First-principles data

According to r2SCAN+rVV10, ScSbSe3 [P21/m] has an elastic constant (C44) of 7.7 GPa, an elastic constant (C55) of 11.7 GPa, an elastic constant (C66) of 29.5 GPa, an elastic constant (C15) of -0.9 GPa, an elastic constant (C25) of 0.6 GPa and an elastic constant (C35) of 0.7 GPa. According to M06, Ga<sub>2</sub>SSe<sub>2</sub> [Imm2] ((001) biaxial strain, ε = +1%) has a theoretical band gap of 2.99 eV. At the HSEsol+SOC level, MgHgBeS<sub>3</sub> [Imm2] ((001) biaxial strain, ε = -4.5%) shows a theoretical band gap of 2.52 eV. According to r2SCAN, CuGaSiSe4 [I-4] has a largest shear thickness coupling k2 of 0.2 %, a largest clamped film e31f of 0.12 C/m² and a largest harvesting figure of 0.16 GPa. According to r2SCAN, Sc<sub>5</sub>MgAu<sub>4</sub> [P4/mmm] has an interband ε2 (3 eV) of 6.9 and an interband ε2 (5 eV) of 7.5. According to r2SCAN, La<sub>2</sub>RuAg [Amm2] has a width of hyperbolic range of 0.00 eV and a mean interband ε2 from 800 to 2500 nm of 35. According to HSE06 with spin–orbit coupling, conduction electrons in KNaS [Pnma] has a Seebeck coefficient at 600 K (doping 1e+18 per cm³) of -430 μV/K, a Seebeck coefficient at 600 K (doping 1e+19 per cm³) of -238 μV/K and a Seebeck coefficient at 600 K (doping 1e+20 per cm³) of -84 μV/K. At the r2SCAN level, a neutral Fe vacancy (site 4 of 4) in Ta2NbFe8Ga [P3m1] (36-atom cell) (remark: doubtful: the cells may be in different spin or electronic states, so their differences needn't come from the stated change) shows a mean outward shift of the defect site's first shell of neighbours of -0.049 Å and a largest shift of a host atom of 0.155 Å. According to r2SCAN with HSE06 band edges, Cl substituting for O in potassium tetrathionate (KS<sub>2</sub>O<sub>3</sub>) [Cc] (Wyck. 4a, frac. coords. 0.12 0.06 0.44) has a unpaired electrons (charge +1) of 0.00, a unpaired electrons (charge 0) of 1 and a unpaired electrons (charge -1) of 0.00. At the PBEsol level, Ru<sub>4</sub>CoNi<sub>5</sub> [P2/m] shows a volume of 11.8 Å³/atom. At the r2SCAN level, Na<sub>4</sub>CuNi<sub>2</sub>MnF<sub>12</sub> [Cc] shows a largest altermagnetic splitting of 0.33 eV, a mean altermagnetic splitting of 0.028 eV and a lead of the best altermagnetic order over the best other of 8.2 meV per magnetic atom. At the r2SCAN level, CsNaGeF6 [Pbcm] shows an electron Frohlich coupling of 5.91 and a mean longitudinal polar phonon of 29 meV. At the HSE06 level, Ba2Al6SnTe12 [P4/n] shows a theoretical band gap of 1.76 eV. According to r2SCAN with HSE06 band edges, Cd on InGaAs2(001) (remark: this method failed a lab check: a barrier's change between two contacts on one III–V crystal; this method failed a lab check: a barrier's change between two nitrides or other such compounds on Si or Ge) has an electron barrier of 0.205 eV and a hole barrier of 0.314 eV. According to r2SCAN with HSE06 band edges, interstitial O in SrWO4 [P4/nbm] (remark: further charges may be stable) has a unpaired electrons (charge +2) of 0.00, a unpaired electrons (charge +1) of 1, a unpaired electrons (charge 0) of 0.00 and a unpaired electrons (charge -2) of 0.00. According to r2SCAN, Ba<sub>2</sub>TiTaS<sub>6</sub> [R-3m] has a mean Bader charge (Ba) of 1.56 e, a mean Bader charge (Ti) of 1.77 e, a mean Bader charge (Ta) of 2.09 e and a mean Bader charge (S) of -1.16 e. According to r2SCAN+rVV10 with HSE06 band edges, I-42d SiO2(001) on Fm-3m BaTe(100) has a valence offset (film less substrate) of -4.04 eV and a conduction offset (film less substrate) of 1.74 eV. At the r2SCAN level, Mg7Cd3O10 [P4/mmm] shows a shear modulus of 84 GPa and a Young's modulus of 212 GPa. According to r2SCAN, Nb<sub>6</sub>Mo<sub>5</sub>Co [Immm] has a field gradient Vzz (Co) of 1.31 ×10²¹ V/m², a field gradient's asymmetry (Co) of 0.03, a quadrupole coupling size (Co) of 13.3 MHz and a highest NQR line (Co) of 2.85 MHz. According to r2SCAN+rVV10 with HSE06 band edges, the cubic PbSe (100)/rhombohedral CuGaO<sub>2</sub> (01-12) heterojunction has a valence offset (film less substrate) of 1.03 eV and a conduction offset (film less substrate) of -1.10 eV. According to r2SCAN, CoBe<sub>4</sub>Ga [F-43m] has a volume of 8.8 Å³/atom. According to r2SCAN+rVV10, Sr<sub>2</sub>ZnO<sub>2</sub>Br<sub>2</sub> [I4/mmm] has a mean Bader charge (Sr) of 1.57 e, a mean Bader charge (Zn) of 1.23 e, a mean Bader charge (O) of -1.41 e and a mean Bader charge (Br) of -0.78 e. According to r2SCAN+U, Cu3Ru4O12 [Im-3] has a quadrupole coupling size (Ru) of 10.4 MHz, a highest NQR line (Ru) of 3.11 MHz, a field gradient Vzz (O) of -9.23 ×10²¹ V/m², a field gradient's asymmetry (O) of 0.39, a quadrupole coupling size (O) of 5.71 MHz and a highest NQR line (O) of 1.67 MHz. At the r2SCAN with spin–orbit coupling level, CdI [P-3m1] shows a r2SCAN gap with the coupling of 2.09 eV. At the r2SCAN+rVV10 with HSE06 band edges level, a Sn monovacancy in berndtite (tin disulfide) [P-3m1] (in the growth environment that most promotes this defect) (remark: further charges may be stable) shows a formation energy with Fermi level at valence band top (charge +4) of -1.36 eV, a formation energy with Fermi level at valence band top (charge +3) of -0.01 eV, a formation energy with Fermi level at valence band top (charge +2) of 0.44 eV, a formation energy with Fermi level at valence band top (charge +1) of 1.44 eV, a formation energy with Fermi level at valence band top (charge 0) of 2.36 eV and a formation energy with Fermi level at valence band top (charge -1) of 4.80 eV. According to r2SCAN with HSE06 band edges, V<sub>3</sub>Ge deposited on SiGe (110) has an electron barrier of 0.596 eV and a hole barrier of 0.438 eV. At the r2SCAN+rVV10 shifted to the HSE06 gap level, BaRh<sub>2</sub>F<sub>12</sub> [P-1] shows a refractive index at long wavelengths of 1.99, an electronic permittivity of 3.96, a refractive index at 589 nm of 3.12, a birefringence at long wavelengths of 0.121, a birefringence at 589 nm of 0.536 and an onset of direct absorption at 1 per μm of 2.03 eV. At the r2SCAN level, GaOsO<sub>4</sub> [C2/m] shows a density of 8.60 g/cm³, an energy above competing phases of 14 meV/atom and a cohesive energy of 5.21 eV/atom. According to HSE06, wurtz-stannite Li<sub>2</sub>CdSnS<sub>4</sub> has a volume of 22.9 Å³/atom. In experiments on it, the volume is 22.48 Å³/atom (296 K, diffraction). At the r2SCAN level, Ru substituting for Fe (next to 8 Fe) in Fe2Si [P-3m1] (1 in 24) (remark: doubtful) shows a substitution energy of 1.09 eV. At the r2SCAN+rVV10 level, a hexagonal Nb<sub>2</sub>AlC (0001)/tetragonal AlInP<sub>2</sub> (112) [zincblende (110)] junction (remark: this method failed a lab check: work of separation) shows a work of separation of 3.13 J/m². At the HSE06 level, C8H5F [P21] shows a theoretical band gap of 4.42 eV.